We ran SevenNet-0 (machine-learned potential) on FeCo2Ni9 (#123) (at 2 GPa) and found that its volume per atom is 10.8 Å³/atom.
When Ti2Fe2Co2AlGa (#115) is calculated with DFT-PBEsol, the volume per atom is 11.8 Å³/atom.
When TaZr3CN3 (#99) is calculated with DFT-r2SCAN, the volume per atom is 11.9 Å³/atom.
We ran DFT (LDA) on CsRbNaYCl6 (F-43m) (-0.8% biaxial strain in the (001) plane) and found that its volume per atom is 26.9 Å³/atom.
When LiMgPtAs (#216) is calculated with rMS-RPBEl, the volume per atom is 15.4 Å³/atom.
When YbTaH7 (#11) is calculated with DFT-r2SCAN, the volume per atom is 9.0 Å³/atom.
When RbBiSeTe (#160) is calculated with DFT-HSE06, the volume per atom is 35.5 Å³/atom.
When Pd5CuP (#123) is calculated with DFT-r2SCAN, the volume per atom is 14.5 Å³/atom.
We ran DFT-r2SCAN on trigonal caesium antimony chloride (#150) and found that its volume per atom is 33.8 Å³/atom. As measured, it has a volume of 33.68 Å³/atom (diffraction).
We ran DFT-PBEsol on Rh5Ni4 (#12) and found that its volume per atom is 12.2 Å³/atom.
When Rb4Ac3PuTe8 (#166) is calculated with r²SCAN+rVV10, the volume per atom is 41.9 Å³/atom.
When LiMn2Al8 (#14) is calculated with DFT-r2SCAN, the volume per atom is 15.7 Å³/atom.
We ran r²SCAN+rVV10 on Rb6MoP4 (#186) and found that its volume per atom is 34.7 Å³/atom.
When Rh3Te8 (#148) is calculated with r²SCAN+rVV10, the volume per atom is 24.5 Å³/atom.
When Pd5Cu (#123) is calculated with DFT-r2SCAN, the volume per atom is 14.4 Å³/atom.
When BaSbO3 (#148) (ε_biax = -2.25% in the (11-20) plane) is calculated with DFT-HSE06, the volume per atom is 14.8 Å³/atom.
When zinc-blende gallium monoarsenide (#216) is calculated with r²SCAN+rVV10, the volume per atom is 22.5 Å³/atom. As measured, GaAs (F-43m) has a volume of 22.59 Å³/atom (diffraction).
When NaGdCu6O8 (#200) is calculated with r²SCAN+U, the volume per atom is 10.7 Å³/atom.
When ordered Ta0.5Nb0.5Ni3 (#65) is calculated with DFT-r2SCAN, the volume per atom is 12.0 Å³/atom.
We ran r²SCAN+U+rVV10 on MnO2 (manganese(IV) oxide) (#166) and found that its volume per atom is 11.5 Å³/atom. Experiment gives MnO2 (P42/mnm) a volume of 9.25 Å³/atom (diffraction).
We ran r²SCAN+rVV10 on C18H12Fe2O7S (#2) and found that its volume per atom is 10.7 Å³/atom.
When Si2CN4 (Aea2) (-1% uniaxial strain along [010]) is calculated with r²SCAN+rVV10, the volume per atom is 13.0 Å³/atom.
When tetragonal strontium tin oxide (#140) (ε_biax = -1.5% in the (001) plane) is calculated with DFT-PBEsol, the volume per atom is 13.0 Å³/atom. As measured, unstrained SrSnO3 (Pnma) has a volume of 13.13 Å³/atom (diffraction).
When FeNi3 (#59) is calculated with DFT-r2SCAN, the volume per atom is 10.8 Å³/atom. In experiments on FeNi3 (Pm-3m), the volume is 11.14 Å³/atom (diffraction).
We ran DFT-r2SCAN on Pr2Zr2O5S2 (#139) (at 10 GPa) and found that its volume per atom is 16.4 Å³/atom.
When Cd2Al (#65) is calculated with PET-OMAD-S (machine-learned potential), the volume per atom is 19.8 Å³/atom.
We ran r²SCAN+rVV10 on MnRhSe4 (#10) and found that its volume per atom is 19.9 Å³/atom.
We ran r²SCAN+rVV10 on Ge3As2P (#12) and found that its volume per atom is 22.8 Å³/atom.
When K2Hf(OH)6 (#148) is calculated with r²SCAN+rVV10, the volume per atom is 10.5 Å³/atom.
When Ni2PdAs (#63) is calculated with DFT-r2SCAN, the volume per atom is 12.9 Å³/atom.
We ran DFT-HSE06 on Pd2B (I4/mcm) and found that its volume per atom is 11.6 Å³/atom. In the lab, Pd2B (Pnnm) shows a volume of 12.47 Å³/atom (diffraction).
When ErFe2Si2 (#139) (ε_biax = -1% in the (001) plane) is calculated with SevenNet-l3i5 (machine-learned potential), the volume per atom is 14.6 Å³/atom.